DFT results

r²SCAN run on hcp Re (space group P63/mmc), at 2.5 GPa finished: density of states N(E) averaged over approximately EF ± 0.2 eV = 0.738 states/eV per atom, isotropically averaged Drude plasma energy = 7.719 eV, in-plane Drude plasma frequency = 7.055 eV, unscreened plasma frequency along c = 8.900 eV, direction-averaged ρλ = 6.044 10⁻¹⁶ Ω m², ρλ figure of merit for basal-plane transport = 7.229 10⁻¹⁶ Ω m²
r²SCAN run on intermetallic YZnSn (space group P63mc), at the lattice parameters of YAuSn finished: density of states N(E) averaged over approximately EF ± 0.2 eV = 0.467 states/eV per atom
LAK run on blue gold (AuIn2), at 1 gigapascals finished: density of states N(E) averaged over approximately EF ± 0.2 eV = 0.290 states/eV per atom, Fermi-surface average of vF = 12.93 10⁵ m/s
PBEsol run on titanium tantalum vanadium carbide TiTaVC3 (space group I4mm), at the lattice parameters of TiTaNbC3 finished: density of states N(E) averaged over approximately EF ± 0.2 eV = 0.484 states/eV per atom, isotropically averaged Drude plasma energy = 5.136 eV, in-plane Drude plasma frequency = 5.114 eV, unscreened plasma frequency along c = 5.179 eV, direction-averaged ρλ = 9.076 10⁻¹⁶ Ω m², ρλ figure of merit for basal-plane transport = 9.284 10⁻¹⁶ Ω m²
MS2 run on LaCu2 (space group P6/mmm) finished: density of states N(E) averaged over approximately EF ± 0.2 eV = 0.604 states/eV per atom, Fermi-surface average of vF = 5.443 10⁵ m/s
RPBE run on Ag (space group Fm-3m) finished: density of states N(E) averaged over approximately EF ± 0.2 eV = 0.261 states/eV per atom, Fermi-surface average of vF = 14.28 10⁵ m/s
r²SCAN run on Pt (space group Fm-3m), +3% biaxial strain in the (001) plane, other dimensions held finished: density of states N(E) averaged over approximately EF ± 0.2 eV = 1.876 states/eV per atom, Fermi-surface average of vF = 3.963 10⁵ m/s, isotropically averaged Drude plasma energy = 8.343 eV, in-plane Drude plasma frequency = 8.333 eV, unscreened plasma frequency along c = 8.364 eV, direction-averaged ρλ = 3.820 10⁻¹⁶ Ω m² [measured: unstrained Pt (Fm-3m): plasma energy = 5.1 eV, plasma energy = 5.15 eV (Drude fit by eye to infrared optical constants), plasma energy = 6.6 eV (300 K, infrared Drude fit)]
r²SCAN run on intermetallic TiTaW2 (space group Cmm2) finished: density of states N(E) averaged over approximately EF ± 0.2 eV = 1.098 states/eV per atom, Fermi-surface average of vF = 3.612 10⁵ m/s, Hill shear modulus = 63.30 GPa, E_VRH = 173.2 GPa, isotropically averaged Drude plasma energy = 5.788 eV, direction-averaged ρλ = 6.762 10⁻¹⁶ Ω m²
TPSS run on intermetallic TaAl2 (space group P6/mmm) finished: density of states N(E) averaged over approximately EF ± 0.2 eV = 0.640 states/eV per atom, Fermi-surface average of vF = 4.019 10⁵ m/s
PBEsol run on CSi2 (space group P3m1) finished: density of states N(E) averaged over approximately EF ± 0.2 eV = 0.218 states/eV per atom
WC run on Li2AuSn (space group F-43m), at 4 GPa finished: density of states N(E) averaged over approximately EF ± 0.2 eV = 0.238 states/eV per atom, Fermi-surface average of vF = 10.92 10⁵ m/s
r²SCAN+D3(BJ) run on BiBrInP, sheet, 2L, θ = 180°, Bi atop P (remark: doubtful) finished: density of states N(E) averaged over approximately EF ± 0.2 eV = 0.189 states/eV per atom
LDA run on NiAs-type IrSn finished: density of states N(E) averaged over approximately EF ± 0.2 eV = 0.393 states/eV per atom, Fermi-surface average of vF = 7.921 10⁵ m/s
PBE run on lanthanum aluminum antimonide LaAl2Sb2 (space group P-3m1) finished: density of states N(E) averaged over approximately EF ± 0.2 eV = 0.638 states/eV per atom
LDA run on rocksalt CZr (space group Fm-3m) finished: density of states N(E) averaged over approximately EF ± 0.2 eV = 0.150 states/eV per atom
PBE run on intermetallic CdIn2 (space group Fm-3m) finished: density of states N(E) averaged over approximately EF ± 0.2 eV = 0.382 states/eV per atom, Fermi-surface average of vF = 13.14 10⁵ m/s
PBE run on FeCoB (space group Fmmm), (110) surface, 3.6 Å film finished: density of states N(E) averaged over approximately EF ± 0.2 eV = 0.774 states/eV per atom, degree of spin polarisation around EF = -46.59 %, maximum site-projected spin moment = 2.684 μ_B
PBE run on intermetallic LaAg (space group Pm-3m) finished: density of states N(E) averaged over approximately EF ± 0.2 eV = 1.094 states/eV per atom, Fermi-surface average of vF = 4.430 10⁵ m/s
PBEsol run on YP (space group Fm-3m), on the lattice of LaP finished: density of states N(E) averaged over approximately EF ± 0.2 eV = 0.090 states/eV per atom
PBEsol run on α-C2Y, under uniaxial strain of -3% in the [001] direction finished: density of states N(E) averaged over approximately EF ± 0.2 eV = 0.236 states/eV per atom, Fermi-surface average of vF = 9.963 10⁵ m/s, isotropically averaged Drude plasma energy = 7.216 eV, in-plane Drude plasma frequency = 6.608 eV, unscreened plasma frequency along c = 8.300 eV, direction-averaged ρλ = 10.08 10⁻¹⁶ Ω m²
vdW-DF-cx run on A7 Sb, -1% (0001) biaxial strain (remark: doubtful: the k-mesh, or the interpolation on it, may be too coarse) finished: density of states N(E) averaged over approximately EF ± 0.2 eV = 0.081 states/eV per atom
LDA (VWN) run on intermetallic V3Co (space group Pm-3n), at the lattice parameters of V3Ir finished: density of states N(E) averaged over approximately EF ± 0.2 eV = 0.903 states/eV per atom, maximum site-projected spin moment = 0.000 μ_B
PW91 run on intermetallic RuCuAl2 (space group P4/mmm) finished: density of states N(E) averaged over approximately EF ± 0.2 eV = 0.308 states/eV per atom, Fermi-surface average of vF = 6.463 10⁵ m/s
LDA run on intermetallic Re3Ru5 (space group Pmm2) finished: density of states N(E) averaged over approximately EF ± 0.2 eV = 0.737 states/eV per atom